Simulation summary

BrClGe (No. 31) by optB86b-vdW => calculated VBM–CBM gap 2.35 eV
AlLi5Si2 (No. 187) by GGA-PBE => calculated VBM–CBM gap 0.00 eV
α-quartz silica, +3.6% uniaxial deformation along [0001], cell otherwise fixed by PBE+D3 => calculated VBM–CBM gap 5.73 eV [lab value: unstrained SiO2 (hexagonal, P3121): band gap = 8.9 eV (direct)]
Lu2(NO2)Cl5 (P1) by HSE => calculated VBM–CBM gap 4.60 eV
GeSi3 (No. 156), under biaxial strain of -2% in the (0001) plane by TASK => calculated VBM–CBM gap 0.85 eV
Li2Zn2SiTe5 (C2) by HSE => calculated VBM–CBM gap 2.35 eV
Pd2TiZn (No. 225) by GGA-PBE => calculated VBM–CBM gap 0.00 eV
RbInSe2 (I-42d) by r²SCAN+rVV10 => calculated VBM–CBM gap 1.73 eV
O3-lithium cobalt oxide by r²SCAN => calculated VBM–CBM gap 1.86 eV
rhombohedral bismuth triiodide by HSE => calculated VBM–CBM gap 3.09 eV [lab value: band gap = 1.73 eV]
Ba2IN (No. 194) by DD-r²SCANH with spin-orbit coupling => calculated VBM–CBM gap 2.68 eV
AlGaN3Y (No. 8), +1.5% uniaxial deformation along [001], cell otherwise fixed by HSE06@PBE => calculated VBM–CBM gap 3.83 eV
B4NbTaZr2 (No. 25) by r²SCAN => calculated VBM–CBM gap 0.00 eV
strontium selenogallate (SrGa2Se4) (No. 97) by HSE => calculated VBM–CBM gap 2.78 eV
Hf2N3Nb (No. 164) by GGA-PBEsol => calculated VBM–CBM gap 0.00 eV
H4Li2Mg (No. 65) by r²SCAN => calculated VBM–CBM gap 4.57 eV
AgAsNa2 (No. 63) by HSEsol => calculated VBM–CBM gap 1.16 eV
B3CeV (No. 11) by r²SCAN => calculated VBM–CBM gap 0.00 eV
Li4P2Sr (No. 194) by r²SCAN => calculated VBM–CBM gap 1.31 eV
CaGa2 (No. 166) by AM05 => calculated VBM–CBM gap 0.00 eV
F5InSn2 (No. 2) by HSE => calculated VBM–CBM gap 3.33 eV
magnesium aluminate spinel (No. 227) by r²SCAN => calculated VBM–CBM gap 6.23 eV
MgCdSi2As4 (Pc) by HSE06 with spin-orbit coupling => calculated VBM–CBM gap 1.89 eV
AgBiSe2 (P63mc) by HSE => calculated VBM–CBM gap 0.82 eV [lab value: AgBiSe2 (P-3m1): band gap = 0.6 eV (at an unstated temperature)]
NaFeO2 (P3121) by GGA-PBE => calculated VBM–CBM gap 1.63 eV
cuprite (cuprous oxide), [001] axis strained uniaxially by +1% by GW (G₀W₀@PBEsol) => calculated VBM–CBM gap 1.25 eV [lab value: unstrained Cu2O (cuprite, Pn-3m): band gap = 2.0 eV]
FrLiN6 (No. 122) by r²SCAN+rVV10 => calculated VBM–CBM gap 4.77 eV
Nb3VB4O16 (P-4m2) by DD-RSH-CAM with spin-orbit coupling => calculated VBM–CBM gap 3.12 eV
Al3CuPt (No. 156) by r²SCAN => calculated VBM–CBM gap 0.00 eV
cesium silver bismuth chloride double perovskite by LDA => calculated VBM–CBM gap 1.49 eV [lab value: band gap = 2.77 eV (double perovskite)]
wurtzite boron phosphide by HSE => calculated VBM–CBM gap 1.93 eV [lab value: BP (adamantine, F-43m): band gap = 2.0 eV (300 K)]
O2SeU2 (No. 164) by HSE => calculated VBM–CBM gap 0.25 eV